DFT (r2SCAN) predicts that SrTaSbO6 (P-6c2) has a net moment of 0.00 μB per atom.
DFT (r2SCAN) gives Pr2O3 (R-3c) (remark: 4f moments left out) a net moment of 0.00 μB per atom.
r²SCAN+rVV10 gives NaAl(CO3)2 (R-3) a net moment of 0.00 μB per atom.
DFT (r2SCAN) gives Li2MgPd3In2 (Pm) a net moment of 0.00 μB per atom.
r²SCAN+rVV10 gives Li3VO4 (Pmn21) a net moment of 0.00 μB per atom.
DFT-PBE predicts that KNa2CuGe4 (Pmmn) has a net moment of 0.00 μB per atom.
r²SCAN+rVV10 predicts that Hg2Zn3(CN)4Cl2 (Cm) has a net moment of 0.00 μB per atom.
DFT (r2SCAN) gives CsCl-type LuHg (Pm-3m) a net moment of 0.00 μB per atom.
r²SCAN+rVV10 predicts that cubic perovskite RbPbF3 (Pm-3m) has a net moment of 0.00 μB per atom.
r²SCAN+rVV10 predicts that TlBiS2 (P63/mmc) has a net moment of 0.00 μB per atom.
DFT (r2SCAN) gives Tb2Ir3In (R-3m) (remark: 4f moments left out) a net moment of 0.00 μB per atom.
DFT (r2SCAN) gives SrRhF6 (R-3) (remark: the magnetic order is undecided) a net moment of 0.12 μB per atom.
DFT (r2SCAN) gives Cr2OsO6 (P42/mnm) a net moment of 0.00 μB per atom.
rev-vdW-DF2 gives As2TeI (R-3m) a net moment of 0.00 μB per atom.
r²SCAN+rVV10 gives Nb3CP2 (P63/mmc) a net moment of 0.00 μB per atom.
DFT-PBE gives Lu4Nb2O11 (P-1) a net moment of 0.00 μB per atom.
DFT (r2SCAN) predicts that LaRhGe (P213) has a net moment of 0.00 μB per atom.
r²SCAN+rVV10 predicts that Ga2Se3 (I-4m2) has a net moment of 0.00 μB per atom.
DFT-PBE predicts that VF2 (Fm-3m) has a net moment of 1.00 μB per atom.
DFT-PBE predicts that FeBe2 (Fd-3m) has a net moment of 0.56 μB per atom. In experiments on FeBe2 (P63/mmc), the saturation moment per atom is 0.65 μB (magnetization).
r²SCAN+rVV10 predicts that K4BeBi2 (R-3m) has a net moment of 0.00 μB per atom.
r²SCAN+rVV10 predicts that NiNb2Se6 (P-3m1) (remark: the magnetic order is undecided) has a net moment of 0.17 μB per atom.
r²SCAN+rVV10 gives YOTeBr (P4/nmm) a net moment of 0.00 μB per atom.
r²SCANh predicts that V2WO8 (C2) has a net moment of 0.00 μB per atom.
DFT-PBEsol predicts that Ca2YOF5 (Imm2) has a net moment of 0.00 μB per atom.
DFT-PBEsol gives VZr2N3 (I4/mmm) (on the lattice of HfZr2N3) a net moment of 0.24 μB per atom.
DFT (r2SCAN) gives Rb2WS4 (Pnma) a net moment of 0.00 μB per atom.
DFT (r2SCAN) predicts that La2MgNiO6 (R-3) has a net moment of 0.00 μB per atom.
hybrid DFT (HSE06) gives K4H2O (R-3m) a net moment of 0.00 μB per atom.
r²SCAN+rVV10 predicts that Sr3Bi2O3Te3 (R3m) has a net moment of 0.00 μB per atom.
DFT (r2SCAN) gives Lu3B2N3 (Cmmm) a net moment of 0.00 μB per atom.
r²SCAN+U predicts that Cs2Ni2(TeO3)3 (R3m) has a net moment of 0.00 μB per atom.